Calculated properties

1. monoclinic N3 Sr2 Ta1 (C2/c), at 600 kelvin: r2SCAN median free path ℓ of the phonons that carry heat 7.1 nm, median velocity of the phonons responsible for heat conduction 2.2 km/s, thermal-conductivity-weighted median phonon lifetime 3.1 ps
2. γ-TeO2 (P212121): SG4 computed min. direct gap 3.005 eV; vs lab value: TeO2 (alpha-TeO2 (paratellurite), P41212): smallest direct gap 3.79 eV (powder, diffuse reflectance spectroscopy)
3. tetragonal Au1 Ba1 Ca1 La2 (P4/mmm): PBEsol elastic modulus C33 56.40 GPa, elastic modulus C44 11.96 GPa, isotropic Poisson ratio (VRH) 0.309, aggregate compressional wave velocity VP 3.069 km/s, polycrystalline transverse sound velocity 1.615 km/s, elastic Debye temperature θD 156.9 K
4. monoclinic BiS₂ (bismuth disulfide) (P2₁): r2SCAN+rVV10 Pugh ratio (K/G) 1.79, P-wave velocity VP 3.29 km/s, sound velocity vT (shear mode) 1.86 km/s, Debye-averaged speed of sound 2.07 km/s, TD 214 K, glass limit of κ_lat 0.47 W/(m K)
5. triclinic Mn1 Se4 Sn1 (P-1): r2SCAN+rVV10 unit-cell edge length a 3.724 Å, unit cell dimension b 6.444 Å, unit cell dimension c 6.921 Å, mass density 5.702 g cm⁻³, mean nearest-neighbor separation 2.548 Å, average distance from Mn to its 6 nearest neighbors 2.527 Å
6. orthorhombic Fe6 Mn1 Ti5 (Immm): r2SCAN+SOC MAE/V 0.039 MJ/m³, E_MCA 0.0055 meV per magnetic atom, spin contribution to the magnetization 0.60 T
7. tetragonal Au4 Cu1 Ga3 Y2 (P-4m2): r2SCAN partial DOS of Y 4d states at EF per eV and Y atom 0.97, partial DOS of Cu 3d states at EF per eV and Cu atom 0.15, partial DOS of Au 5d states at EF per eV and Au atom 0.11, partial DOS of Ga 4s states at EF per eV and Ga atom 0.041, partial DOS of Ga 4p states at EF per eV and Ga atom 0.54
8. I-42d CuAlS₂ (103) deposited on I-42d CuInS₂ (103): r2SCAN+rVV10 interface separation energy 1.83 J m⁻², d_min (film–substrate) 2.27 Å, interfacial dipole shift -0.0542 eV
9. triclinic Cs2 O13 P4 Ti1 (P-1): HSE06 computed minimum vertical gap between the valence and conduction bands 4.55 eV, computed energy gap including spin-orbit interaction 4.54 eV
10. rhombohedral C2 Cr1 Ti1 (R-3m): r2SCAN (remark: the magnetic order is undecided) largest atom-resolved magnetic moment 1.77 μB, spontaneous magnetization 0.55 T, modulus of the electron spin polarization P(EF) 70 %, magnetic energy difference ΔE = E_other − EFM (lowest-energy other order) 1 meV per magnetic atom
11. Fm-3m TaN (100) deposited on P4₂/nmc HfO₂ (001): r2SCAN+rVV10 d_min (film–substrate) 2.07 Å, interfacial dipole shift -1.10 eV
12. Heusler ScNi₂Sn (Fm-3m), Vac_Sn (q = 0), Sn-rich: r2SCAN (remark: ends as Ni on Sn's site beside a vacancy of Ni) formation enthalpy 1.69 eV
13. monoclinic F6 Sb1 Sc1 (Cc): r2SCAN+rVV10 net spin moment 0.00 Bohr magnetons per atom
14. monoclinic Br2 Cl1 I3 Rb2 Zr1 (Cm), uniaxial strain ∥ [001]: +3%, transverse dimensions constant: r2SCAN+D3(BJ) computed min. direct gap 2.344 eV
15. tetragonal Fe1 Ge1 Nb1 (P4/nmm): r2SCAN net spin moment 0.00 Bohr magnetons per atom
16. B1 cerium mononitride: r2SCAN formation energy -1.70 eV/atom; vs lab value: formation enthalpy -78.2 kcal/mol (298 K)
17. orthorhombic Au3 Ga5 Sr2 (Ibam): r2SCAN partial DOS of Sr 4d states at EF per eV and Sr atom 0.41, partial DOS of Au 5d states at EF per eV and Au atom 0.095, partial DOS of Ga 4s states at EF per eV and Ga atom 0.053, partial DOS of Ga 4p states at EF per eV and Ga atom 0.39
18. Ba2Mn(AsO4)2 (P21/c): r2SCAN+U net spin moment 0.00 Bohr magnetons per atom
19. NaLi4NBr2 (R-3m), (11-20) surface, 3.8 Å film: MACE-MPA-0 (machine-learned potential) surface energy 0.26 J m⁻²
20. monoclinic ordered BeZnTe₀.₅Se₁.₅ (Pm): PBEsol compression modulus 66 GPa
21. monoclinic Ag4 Al5 Ni1 (Pm), In_Al (site 1 of 5), substitution level 1/20: r2SCAN unit-cell edge length a 2.927 Å, unit cell dimension b 4.243 Å, unit cell dimension c 12.75 Å, mean dopant-site bond length (CN = 12) 2.918 Å, relative change in volume per atom 1.341 %
22. monoclinic Al1 Ga1 S3 (Cc): HSE06 electronic dielectric constant 4.81, refractive index 2.19, double refraction 0.060, sub-bandgap reflectance 0.139, electronic polarizability αe 14.7 Å³ per formula unit
23. brizziite (sodium metaantimonate): r2SCAN formation energy -1.79 eV/atom
24. tetragonal Cr1 V1 Zn1 (P4/nmm): r2SCAN formation energy 0.03 eV/atom